When SrB2S4 (P2_1/c) is calculated with DFT-r2SCAN, the volume is 19.0 Å³ per atom. Experiment gives it a volume of 18.67 Å³/atom (diffraction).